ScZrGe₂As₂ in P4mm by HSE12s → calculated E_gap 0.0 eV
Mg₂WSe₄ in P3m1 by r2SCAN+rVV10 (remark: without spin-orbit coupling) → calculated E_gap 0.1 eV
Sr₂CaScSe₄ in P2/m by hybrid DFT (HSE06) → calculated E_gap 0.0 eV
Tl4HgU3O12 in Im-3m by hybrid DFT (HSE06) → calculated E_gap 2.8 eV
BaMgSn₂Se₆ in C2/c by DFT (r2SCAN) → calculated E_gap 1.4 eV
BaAlSiF in P4/nmm by DFT (r2SCAN) → calculated E_gap 0.0 eV
FeCr₃N₈ in P6̄m2 by hybrid DFT (HSE06) → calculated E_gap 0.6 eV
CrGeVO₆ in P4₂nm by hybrid DFT (HSE06) → calculated E_gap 2.0 eV
Mg₂MnF₆ in P4₂/mnm by hybrid DFT (HSE06) → calculated E_gap 5.5 eV
Nb₃Cu₃C in Fd3̄m by DFT (r2SCAN) → calculated E_gap 0.0 eV
K₂TiAt₆ in Fm3̄m by hybrid DFT (HSE06) → calculated E_gap 1.4 eV
Ga2V4S7 in R3m by hybrid DFT (HSE06) → calculated E_gap 1.4 eV
tetragonal Rh₂CoSb by hybrid DFT (HSE06) → calculated E_gap 0.0 eV
FeCo₂Al₈ in Immm by DFT (r2SCAN) → calculated E_gap 0.0 eV
Cs₃Pb₂Br₃Cl₄ in Immm by hybrid DFT (HSE06) → calculated E_gap 2.8 eV
tetragonal molybdenum dioxide by r2SCAN+U → calculated E_gap 0.0 eV
pyrochlore Lu2Ti2O7 in Fd-3m by hybrid DFT (HSE06) → calculated E_gap 4.4 eV
SrZn₂P₂ in P3̄m1, 3 GPa by HSE06@PBE → calculated E_gap 1.5 eV; vs observed: SrZn2P2 (P-3m1) at ambient pressure: band gap = 1.7 eV (powder, diffuse reflectance)
Cr3Fe in Pm-3n by hybrid DFT (HSE06) (remark: doubtful) → calculated E_gap 0.0 eV
Ru₂Al₃ in I4/mmm by hybrid DFT (HSE06) → calculated E_gap 0.0 eV
rhombohedral silver antimony telluride by r2SCAN+rVV10 → calculated E_gap 0.0 eV; vs observed: AgSbTe2 (rocksalt, Fm-3m): band gap = 0.01 eV
AuScO₂ in P6₃/mmc by DFT (r2SCAN) → calculated E_gap 2.2 eV
Zr₂FeAs₂ in P6₃/mmc by optB88-vdW+SOC → calculated E_gap 0.0 eV
MnPdRhS4 in Imma by hybrid DFT (HSE06) → calculated E_gap 0.0 eV